[r2SCAN+U] K2GaNp3O12 (potassium gallium neptunium oxide) (#2): volume = 17 Å³ per atom
[DFT-HSE06] WMo5N3 (tungsten molybdenum nitride) (#156): volume = 12 Å³ per atom
[r2SCAN+rVV10] Y2PtSe4 (yttrium platinum selenide) (#136): volume = 26 Å³ per atom
[r2SCAN+rVV10] BaAuN (barium gold nitride) (#12): volume = 24 Å³ per atom
[DFT-r2SCAN] Cs2BaCu3F12 (cesium barium copper fluoride) (#12): volume = 16 Å³ per atom
[DFT-r2SCAN] HgPu2O2 (mercury plutonium oxide) (#139): volume = 20 Å³ per atom
[DFT-r2SCAN] Ta-Mn-Fe compound Ta4Mn3Fe (#47): volume = 14 Å³ per atom
[DFT-r2SCAN] RbSbO3 (#163): volume = 17 Å³ per atom
[vdW-DF-cx] VHfS3Se (#156): volume = 20 Å³ per atom
[r2SCAN+D3(BJ)] NbSn2S2Se4 (#156), biaxially strained by +2.4% in the (0001) plane: volume = 24 Å³ per atom
[r2SCAN+rVV10] Na2Sr3LaCuZn4Si5 (#186): volume = 22 Å³ per atom
[r2SCAN+rVV10] Rb3As2Br6Cl3 (#164): volume = 30 Å³ per atom
[vdW-DF3-opt2] YRh2 (Fd-3m): volume = 17 Å³ per atom [experiment: volume = 17.49 Å³/atom (diffraction)]
[r2SCAN+rVV10] Pd2InSb3 (palladium indium antimonide) (#20), ISPIN = 1: volume = 22 Å³ per atom
[DFT (LDA)] γ-lithium metaborate: volume = 7 Å³ per atom [experiment: LiBO2 (P21/c): volume = 9.26 Å³/atom (diffraction)]
[DFT-PBEsol] LiTaSe2 (P-6m2): volume = 18 Å³ per atom
[PET-OMAD-S+D3(BJ) (machine-learned potential)] spinel titanium disulphide, biaxially strained by +1% in the (110) plane: volume = 18 Å³ per atom [experiment: unstrained TiS2 (C2/m): volume = 39.12 Å³/atom (diffraction)]
[CHGNet 0.3.0 (machine-learned potential)] beryllium diphosphide (#14), biaxially strained by -0.5% in the (010) plane: volume = 16 Å³ per atom
[r2SCAN+U] double perovskite Ca2MnReO6: volume = 12 Å³ per atom
[r2SCAN+rVV10] LaZnSb (lanthanum zinc antimonide) (#156): volume = 26 Å³ per atom
[DFT-r2SCAN] CaGe38TcTe8Se32 (P1): volume = 26 Å³ per atom
[PET-OMAD-S+D3(BJ) (machine-learned potential)] tantalum monophosphide (#109), ε_[001] = -1%, uniaxial: volume = 15 Å³ per atom
[DFT-r2SCAN] Rb2Sn2O3 (rubidium tin oxide) (#62): volume = 26 Å³ per atom [experiment: Rb2Sn2O3 (R-3m): volume = 23.07 Å³/atom (diffraction)]
[DFT-r2SCAN] Ti-Zn-Ga-Al compound Ti2Zn2GaAl (#187): volume = 15 Å³ per atom
[DFT-r2SCAN] P2WO6 (#12): volume = 15 Å³ per atom
[r2SCAN+rVV10] C16H15ClN2O2S (#2): volume = 10 Å³ per atom
[DFT-r2SCAN] V-Pd-Cu compound V3PdCu (#107): volume = 13 Å³ per atom
[MACE-MPA-0 (machine-learned potential)] diantimony tritelluride (#167): volume = 36 Å³ per atom [experiment: Sb2Te3 (R-3m): volume = 31.24 Å³/atom (diffraction)]
[HSEsol] GaAl3Se4 (P3m1): volume = 25 Å³ per atom
[DFT-r2SCAN] Pb4ZnS3Se2 (I4mm): volume = 26 Å³ per atom
[DFT-r2SCAN] potassium monouranate (#139), biaxially strained by +1% in the (100) plane: volume = 18 Å³ per atom [experiment: unstrained K2UO4 (I4/mmm): volume = 17.62 Å³/atom (diffraction)]
[Stillinger-Weber (force field)] Zn2STe (P3m1): volume = 24 Å³ per atom